Experimental results

## NaRhF6 (R-3, hexagonal axes, 24 atoms per cell, powder XRD)
Experimental results
unit-cell volume: 347.6 Å³, or 14.49 Å³ per atom

## ThHg2 (P63/mmc, 6 atoms per cell, diffraction)
Experimental results
unit-cell volume: 150.7 Å³, or 25.12 Å³ per atom

## Fe3PO4O3 (rhombohedral, non-centrosymmetric, R3m, hexagonal axes, Z = 3, single crystal, hexagonal setting, single-crystal X-ray diffraction)
Experimental results
unit-cell volume: 379.7 Å³, or 11.51 Å³ per atom

## KY3F10 (Fm-3m, Z = 8, 293 K, diffraction)
Experimental results
unit-cell volume: 1538 Å³, or 13.74 Å³ per atom

## H4C3N (P21/c, 32 atoms per cell, 183 K, diffraction)
Experimental results
unit-cell volume: 294.9 Å³, or 9.22 Å³ per atom

## CrNiO4 (Cmcm, 24 atoms per cell, diffraction)
Experimental results
unit-cell volume: 276.2 Å³, or 11.51 Å³ per atom

## SbV3 (A15, Pm-3n, Z = 2)
Experimental results
unit-cell volume: 120.6 Å³, or 15.08 Å³ per atom

## Mn3H2Se3O10 (P-1, Z = 2, 293 K, diffraction)
Experimental results
unit-cell volume: 507.2 Å³, or 14.09 Å³ per atom

## Al (cubic, Fm-3m, 4 atoms per cell)
Experimental results
unit-cell volume: 66.4 Å³, or 16.60 Å³ per atom

## Yb7InCo4Ge12 (P4/m, 24 atoms per cell, 293 K, diffraction)
Experimental results
unit-cell volume: 439.9 Å³, or 18.33 Å³ per atom

## NdCo9Si4 (tetragonal derivative of NaZn13 type, I4/mcm, Z = 4, x-ray diffraction)
Experimental results
unit-cell volume: 698.1 Å³, or 12.47 Å³ per atom

## InPS4 (I-4, Z = 2, structure determination)
Experimental results
unit-cell volume: 282.9 Å³, or 23.57 Å³ per atom

## OsS2 (Pa-3, Z = 4, diffraction)
Experimental results
unit-cell volume: 177.4 Å³, or 14.79 Å³ per atom

## ZrCr2 (MgZn2 type (C14), P63/mmc, 12 atoms per cell)
Experimental results
unit-cell volume: 185.7 Å³, or 15.48 Å³ per atom

## Na5CuSO2 (P4/mmm, 9 atoms per cell, diffraction)
Experimental results
unit-cell volume: 169.6 Å³, or 18.84 Å³ per atom

## Zr2Ni (I4/mcm, Z = 4)
Experimental results
unit-cell volume: 221.2 Å³, or 18.43 Å³ per atom

## FeSb6Pb4S14 (P21/c, Z = 2, diffraction)
Experimental results
unit-cell volume: 1207 Å³, or 24.14 Å³ per atom

## Sm4S3N2 (C2/m, 18 atoms per cell, diffraction)
Experimental results
unit-cell volume: 402.7 Å³, or 22.37 Å³ per atom

## ZnGa2O4 (spinel, Fd-3m, Z = 8)
Experimental results
unit-cell volume: 575.9 Å³, or 10.28 Å³ per atom

## KF (Fm-3m, Z = 4, diffraction)
Experimental results
unit-cell volume: 152.9 Å³, or 19.11 Å³ per atom

## LaBr3 (P63/m, 8 atoms per cell)
Experimental results
unit-cell volume: 248.8 Å³, or 31.10 Å³ per atom

## OsB2 (P63/mmc, Z = 2, powder X-ray diffraction)
Experimental results
unit-cell volume: 54.32 Å³, or 9.05 Å³ per atom

## Sr3Ti2O7 (I4/mmm, Z = 2, Rietveld refinement of powder X-ray diffraction)
Experimental results
unit-cell volume: 309.5 Å³, or 12.90 Å³ per atom

## Sc2Fe3Si5 (Sc2Fe3Si5 type, P4/mnc, Z = 4)
Experimental results
unit-cell volume: 551.5 Å³, or 13.79 Å³ per atom

## NbAgSe2O7 (Cmcm, 44 atoms per cell, 293 K, diffraction)
Experimental results
unit-cell volume: 620.4 Å³, or 14.10 Å³ per atom

## CsGeI3 (cubic perovskite, Pm-3m, 5 atoms per cell, 573 K)
Experimental results
unit-cell volume: 221.4 Å³, or 44.29 Å³ per atom

## TiB2 (AlB2 type, P6/mmm, Z = 1)
Experimental results
unit-cell volume: 25.52 Å³, or 8.51 Å³ per atom

## LiAs3H2O9 (P21/c, 60 atoms per cell, 293 K, diffraction)
Experimental results
unit-cell volume: 728.7 Å³, or 12.15 Å³ per atom

## C6HON2S4 (Fdd2, 224 atoms per cell, 296 K, diffraction)
Experimental results
unit-cell volume: 3485 Å³, or 15.56 Å³ per atom

## CsTe2O6 (R-3m, hexagonal axes, Z = 6, 298 K, diffraction)
Experimental results
unit-cell volume: 839.6 Å³, or 15.55 Å³ per atom

## Pd3As (Fe3P type, I-4, 32 atoms per cell, powder X-ray diffraction)
Experimental results
unit-cell volume: 479.7 Å³, or 14.99 Å³ per atom

## CaTe3O8 (C2/c, 48 atoms per cell, diffraction)
Experimental results
unit-cell volume: 642 Å³, or 13.37 Å³ per atom